Crystal  Symmetry  Case  Theory  Remark  Result  expt.
triclinic Fe₄Si₅O₅(PO₄)(P₂O₇)₅  P1  -  r2SCAN+U  -  shear modulus 38 GPa; Young's modulus 92 GPa  -
tetragonal Sc₂MoO₆  P4₂/mnm  valence-band holes  HSE06+SOC  -  Seebeck coefficient at 300 K (doping 1e+18 per cm³) 585 μV/K; Seebeck coefficient at 300 K (doping 1e+19 per cm³) 388 μV/K; Seebeck coefficient at 300 K (doping 1e+20 per cm³) 198 μV/K; Seebeck coefficient at 300 K (doping 1e+21 per cm³) 57 μV/K  -
tetragonal VCoRhZn  P4mm  -  DFT-r2SCAN  -  nearest neighbours (V–Co) 2.48 Å; nearest neighbours (Co–Zn) 2.53 Å; nearest neighbours (V–Rh) 2.54 Å  -
triclinic ZnGa₂SeS₃  P1  valence-band holes  HSE06+SOC  -  Seebeck coefficient at 900 K (doping 1e+18 per cm³) 739 μV/K; Seebeck coefficient at 900 K (doping 1e+19 per cm³) 541 μV/K; Seebeck coefficient at 900 K (doping 1e+20 per cm³) 347 μV/K; Seebeck coefficient at 900 K (doping 1e+21 per cm³) 176 μV/K  -
hexagonal Y₂RuAl₃  P6₃/mmc  -  DFT-r2SCAN  -  energy of formation -0.7 eV per atom  -
orthorhombic germanium dioxide  Fdd2  -  DFT-HSE06  -  calculated band gap 5.3 eV  GeO2 (rutile, P42/mnm): band gap = 4.6 eV (single crystal, spectroscopic ellipsometry)
orthorhombic BiGa₂OF₇  Imm2  -  DFT-r2SCAN  -  electron mass (along c) 0.84 m_e; electron mass (along b) 0.90 m_e; electron mass (along a) 1.1 m_e  -
a-Te₈₄Ge₉S₇  -  -  r2SCAN+rVV10  a learned potential made the glass; this method failed its lab check; its conductivities tend to be low  Allen-Feldman thermal conductivity (600 K) 0.133 W/(m K)  -